NaCl-type AmTe
functional: r2SCAN+rVV10
largest local moment: 6.62 μ_B
volume magnetization μ$_{0M}$: 1.23 T
magnitude of the spin polarization at the Fermi level: 82 %
energy of the lowest non-ferromagnetic order relative to the ferromagnetic state: 45 meV per magnetic atom

NiGe$_3$F$_6$ (P3m1, No. 156)
functional: r2SCAN+U
density: 3.08 g/cm³
decomposition energy ΔE$_d$ (compound minus competing phases): 260 meV atom⁻¹

Ba$_3$GeN (Pnma, No. 62)
functional: r²SCAN
E$_f$: -0.57 eV atom⁻¹

HfNiGe (F-43m), -2.4% biaxial strain in the (001) plane
functional: GGA-PBEsol
electron band mass: 0.64 m_0

PtZnSi (F-43m), compare: structure
functional: GGA-PBE
DFT-PBE atomic volume: 16.75 A^3/atom
PBE formation energy: -0.419 eV atom⁻¹

Ti$_2$PtAl (P4/mmm, No. 123)
functional: MACE-MPA-0 (machine-learned potential)
lowest q = 0 optical phonon frequency ν$_{opt}$ (minus sign if imaginary): 102.0 cm^-1

CuZn2GaTe4 (I-42m), temperature: 300
functional: r²SCAN
r2SCAN-BTE phonon thermal conductivity at 300 K, maximised over all directions: 12.22 W m⁻¹ K⁻¹
average LTC at 300 K excluding isotope scattering, from r2SCAN Boltzmann transport calculations: 12.48 W m⁻¹ K⁻¹
fractional four-phonon contribution to the inverse lifetime of heat-carrying phonons at 300 K from Boltzmann transport theory at the r2SCAN level: 16 %
phonon mean free path at 50% cumulative lattice thermal conductivity at 300 K (BTE, r2SCAN): 177.1 nm

AcRu$_2$In$_2$B (P4/mmm, No. 123)
functional: GGA-PBEsol
density: 9.81 g/cm³
total density of states (TDOS) at E$_F$: 0.28 per eV per atom

Pd$_3$ZnIn$_2$ (P4/mmm, No. 123)
functional: r²SCAN
calculated band gap: 0.00 eV

zinc-blende CdSe (F-43m, No. 216)
functional: LDA
isotropic Poisson ratio (VRH): 0.370
polycrystalline longitudinal sound velocity: 3.716 km/s
polycrystalline transverse sound velocity: 1.686 km/s
Debye temperature from elastic constants: 187.8 K
lab value: CdSe (P63mc): Poisson's ratio 0.37, longitudinal speed of sound 3.57 km/s (single crystal, low temperature, resonant Brillouin scattering), transverse speed of sound 1.54 km/s (single crystal, 300 K, piezoelectrically active shear mode), Debye temperature 180 K

KTiTe$_2$ (P-6m2, No. 187)
functional: r²SCAN
density: 4.80 g/cm³
decomposition energy ΔE$_d$ (compound minus competing phases): 75 meV atom⁻¹
cohesive energy E$_c$: 3.50 eV atom⁻¹

Mn$_5$O$_8$ (C2/m, No. 12), transition: Néel
functional: r2SCAN+U fit to orders
T_N^MF (total-energy mapping): 151 K
θ$_{CW}$ (fit to energies of magnetic configurations): 84 K

fluorite-type ScH$_2$
functional: GGA-PBEsol
unit cell dimension a: 4.726 Å
density: 2.957 g/cm³
avg. NN distance r$_{NN}$: 2.046 Å
lab value: a = 4.783 Å (diffraction), density 2.851 g/cm³ (CaF2 type, 298 K)

Hf$_3$TiSe$_8$ (C2/m, No. 12), ultrathin sheet, 2-layer
functional: PBE+D3(BJ)
energy of cleavage: 0.47 J/m²

Mg$_2$P$_2$Se$_6$ (P-31m, No. 162)
functional: r2SCAN+rVV10
Fröhlich coupling constant for electrons: 0.72
large-polaron binding energy E$_p$ (electrons): 25.3 meV
hole Fröhlich coupling constant α: 0.81
large hole polaron binding energy: 28.5 meV
zero-frequency permittivity ε(0) used in polaron modelling: 8.5
mode-averaged longitudinal polar-optical phonon energy: 35 meV

tantalum-doped WSe$_2$ with a dopant concentration of 10^20.6 cm⁻³, grown at 950 °C and anion share 0.3
functional: VASP (PBEsol)
log10 of the p-type carrier density in 1/cm³: 20.60
acceptor depth: 0.0789 eV
solute supersaturation Δμ: -0.342 eV

Ag$_2$HgGeTe$_4$ (I-4, No. 82)
functional: HSE06
calculated smallest valence-to-conduction band separation at the same k-point: 0.55 eV

fluorite-type LuH2 (Fm-3m), +2.25% biaxial strain in the (001) plane
functional: GGA-PBEsol
calculated band gap: 0.00 eV
lab value: unstrained LuH2 (cubic fluorite, Fm-3m): band gap 0 eV (metallic, no gap)

TaAl (P-3m1, No. 164)
functional: EAM (force field)
lowest q = 0 optical phonon frequency ν$_{opt}$ (minus sign if imaginary): -37.17 cm^-1

double perovskite Ba$_2$GdTaO$_6$ (I4/m, No. 87)
functional: GGA-PBE
E$_f$: -3.13 eV atom⁻¹

chalcopyrite CuBSe$_2$
functional: HSEsol
calculated band gap: 2.26 eV

BN (F-43m), at 6 GPa
functional: GW (G0W0@PBE)
calculated band gap: 6.15 eV
lab value: BN (cubic, F-43m) at ambient pressure: band gap 6.17 eV (single crystal, indirect, estimated from luminescence, cathodoluminescence)

Pt13In9 (C2/m)
functional: r²SCAN
calculated band gap: 0.00 eV

MgTiO$_2$ (Cm, No. 8)
functional: r2SCANh
magnetic moment per atom: 0.00 μB/atom

Zn14As2S17 (Cm)
functional: r2SCAN+rVV10
density: 3.99 g/cm³
decomposition energy ΔE$_d$ (compound minus competing phases): 37 meV atom⁻¹
cohesive energy E$_c$: 3.30 eV atom⁻¹

Pb2ThSi2O8 (P3)
functional: DD-r2SCANH with spin-orbit coupling
calculated band gap: 4.94 eV

V(OH)$_2$ (P-3m1, No. 164)
functional: r2SCAN+U+rVV10
density: 3.46 g/cm³
decomposition energy ΔE$_d$ (compound minus competing phases): 77 meV atom⁻¹

Re$_5$Os$_2$B$_4$ (R-3m, No. 166)
functional: r²SCAN
volume per atom: 11.6 A^3/atom

Ni3CdN (Pm-3m)
functional: r²SCAN
calculated band gap: 0.00 eV

BaCuMn$_2$O$_6$ (C2/m, No. 12)
functional: GGA-PBE
density: 4.81 g/cm³
decomposition energy ΔE$_d$ (compound minus competing phases): 36 meV atom⁻¹
cohesive energy E$_c$: 4.95 eV atom⁻¹

TaSnSe$_4$ (P-3m1, No. 164)
functional: r2SCAN+rVV10
D(E) averaged from about 0.2 eV below to about 0.2 eV above E$_F$: 0.327 states/eV per atom

Sn$_3$Se$_2$S$_4$ (P-1, No. 2), ultrathin sheet, 2-layer
functional: MACE-MPA-0+D3(BJ) (machine-learned potential)
energy of cleavage: 0.36 J/m²